{"formula": "C11H14N2OS", "sg": "P-1", "xc": "r²SCAN+rVV10", "electron mass (at 19° from c) [m_e]": 9.7, "electron mass (at 11° from a) [m_e]": 14, "electron mass (at 11° from the normal to the ac plane) [m_e]": 38}
{"formula": "MnGe2Se4", "sg": "R-3m", "case": "at 300 K", "xc": "r²SCAN+rVV10", "frequency below which heat is carried (50%) [cm-1]": 65, "frequency below which heat is carried (90%) [cm-1]": 103}
{"formula": "rhombohedral Ni3Se2", "sg": "R32", "case": "(10-10) surface, 10.3 Å film", "xc": "DFT-r2SCAN", "mean distance to the nearest neighbour [Å]": 2.278, "distance between the film's outermost nuclei [Å]": 9.316, "shortest distance between two atoms [Å]": 2.190}
{"formula": "Rb2PrTmS4 (rubidium praseodymium thulium sulfide)", "sg": "P2/m", "xc": "r²SCAN+rVV10", "volume [Å³ per atom]": 28}
{"formula": "RbNaZnF6 (rubidium sodium zinc fluoride)", "sg": "P312", "xc": "DFT-r2SCAN", "remark": "doubtful: two programs disagree under PBEsol", "lattice constant c [Å]": 5.747}
{"formula": "Tl2Cu2UTe4 (thallium copper uranium telluride)", "sg": "C2/m", "xc": "r²SCAN+rVV10", "magnetic moment [μB per atom]": 0.0}
{"formula": "C22H20N6O10Zn", "sg": "P-1", "xc": "r²SCAN+rVV10", "nearest neighbours (O–H) [Å]": 0.98, "nearest neighbours (C–H) [Å]": 1.08, "nearest neighbours (N–H) [Å]": 1.08, "nearest neighbours (C–O) [Å]": 1.22, "nearest neighbours (C–N) [Å]": 1.32, "nearest neighbours (C–C) [Å]": 1.35}
{"formula": "Cd2HgS2Te", "sg": "I-4m2", "xc": "DFT-PBEsol", "lowest optical phonon at the zone centre (negative if imaginary) [cm⁻¹]": 32.96}
{"formula": "Zn2MgO3 (zinc magnesium oxide)", "sg": "P-3m1", "xc": "DFT-HSE06", "calculated band gap [eV]": 3.7, "lab value": "Zn2MgO3 (alloy, P63mc): band gap = 3.99 eV (film, optical transmission)"}
{"formula": "BeZnTeSe", "sg": "Cc", "xc": "DFT-HSE06", "density [g/cm³]": 5.178, "mean distance to the nearest neighbour [Å]": 2.359, "lattice constant a [Å]": 8.030, "lattice constant b [Å]": 8.030, "lattice constant c [Å]": 6.836, "β of the conventional cell [°]": 125.2}
{"formula": "KMoO3(IO3)", "sg": "P21/c", "xc": "DFT-r2SCAN", "highest polar longitudinal frequency [cm-1]": 970}
{"formula": "intermetallic Sc4Rh3Pd", "sg": "R-3m", "xc": "DFT-r2SCAN", "elastic constant (C11) [GPa]": 197, "elastic constant (C12) [GPa]": 123, "elastic constant (C13) [GPa]": 106, "elastic constant (C33) [GPa]": 214, "elastic constant (C44) [GPa]": 26.0, "elastic constant (C14) [GPa]": -19.9}